At the HSE level, monoclinic Tl3ScNp2Te6 (C2/m, no. 12) shows a computed smallest direct gap of 1.18 eV. At the HSE level, RbCuPaSe3 (Cmcm) shows a computed smallest direct gap of 2.14 eV. At the r²SCAN level, TlCuHfS3 (Cmcm) shows a computed smallest direct gap of 1.07 eV and a computed electronic band gap Eg with SOC included of 1.04 eV. At the HSE level, K2AlF5 (P4/mmm) shows a computed smallest direct gap of 8.70 eV and a computed electronic band gap Eg with SOC included of 8.66 eV. According to HSE, monoclinic Cr4SeS5 (C2, no. 5) has a computed smallest direct gap of 1.40 eV, a density of 4.24 g cm⁻³ and an energy above the lowest-energy combination of other phases of 17 meV atom⁻¹. According to HSE, monoclinic NiCo3O8 (C2/m, no. 12) has a computed smallest direct gap of 2.56 eV. According to HSE, tetragonal Ca3BN3 (P4/mmm, no. 123) has a computed smallest direct gap of 1.42 eV, a density of 2.80 g cm⁻³ and an energy above the lowest-energy combination of other phases of -41 meV atom⁻¹. According to HSE, monoclinic V2MoSe6 (C2/m, no. 12) has a computed smallest direct gap of 0.23 eV. According to HSE, monoclinic CaPu2Br6 (C2/m, no. 12) has a computed smallest direct gap of 1.25 eV. According to HSE, tetragonal MnOF (P41212, no. 92) has a computed smallest direct gap of 2.13 eV. At the HSE level, triclinic Zn2Mn9O13 (P-1, no. 2) shows a computed smallest direct gap of 1.21 eV. According to GW (G0W0@r²SCAN), WMoS4 (P-6m2) has a computed smallest direct gap of 1.98 eV, a Z(VBM) of 0.76, a Z(CBM) of 0.74, a computed electronic band gap Eg with SOC included of 1.37 eV and a computed direct band gap with SOC of 1.76 eV. In the lab, Mo0.5W0.5S2 (alloy, 2H, P63/mmc) shows a smallest direct gap of 1.94 eV (80 K, reflectance spectroscopy). In the lab, WMoS4 (alloy, P63/mmc) shows a band gap of 1.4 eV (photoluminescence at ambient conditions). At the r²SCAN+U level, triclinic ZnV2O4 (P1, no. 1) shows a computed smallest direct gap of 1.10 eV. At the HSE level, triclinic IBrCl (P1, no. 1) shows a computed smallest direct gap of 2.40 eV, a computed electronic band gap Eg with SOC included of 2.19 eV and a computed direct band gap with SOC of 2.19 eV. At the HSE level, monoclinic Ca2P2S6 (P21/c, no. 14) shows a computed smallest direct gap of 4.24 eV. At the GW (G0W0@r²SCAN) level, orthorhombic CaAl2Se2S2 (Cccm, no. 66) shows a computed smallest direct gap of 5.14 eV, a Z(VBM) of 0.79, a Z(CBM) of 0.82, a computed electronic band gap Eg with SOC included of 4.99 eV and a computed direct band gap with SOC of 5.10 eV. According to HSE, Tl2NiSnO6 (C2) has a computed smallest direct gap of 1.09 eV and a computed electronic band gap Eg with SOC included of 1.10 eV. According to HSE, monoclinic CsAsIF3 (C2/m, no. 12) has a computed smallest direct gap of 4.19 eV, a computed electronic band gap Eg with SOC included of 4.08 eV and a computed direct band gap with SOC of 4.08 eV. At the r²SCAN level, monoclinic Tl2Sr2NpO6 (C2/m, no. 12) shows a computed smallest direct gap of 2.10 eV and a computed electronic band gap Eg with SOC included of 1.86 eV. According to HSE, orthorhombic AgMg2AlS4 (Pmn21, no. 31) has a computed smallest direct gap of 3.91 eV and a computed electronic band gap Eg with SOC included of 3.82 eV. According to r²SCAN, RaZn2Si2O7 (Cmcm) has a computed smallest direct gap of 3.96 eV and a computed electronic band gap Eg with SOC included of 3.77 eV. At the HSE level, cubic NbPtGa (F-43m, no. 216) shows a computed smallest direct gap of 1.07 eV, a computed electronic band gap Eg with SOC included of 0.92 eV and a computed direct band gap with SOC of 0.92 eV. According to HSE, triclinic C6H6B2O4F2 (P-1, no. 2) has a computed smallest direct gap of 3.84 eV and a computed electronic band gap Eg with SOC included of 3.84 eV. At the HSE level, monoclinic Rb3AsCl6 (P21/c, no. 14) shows a computed smallest direct gap of 4.49 eV and a computed electronic band gap Eg with SOC included of 4.36 eV.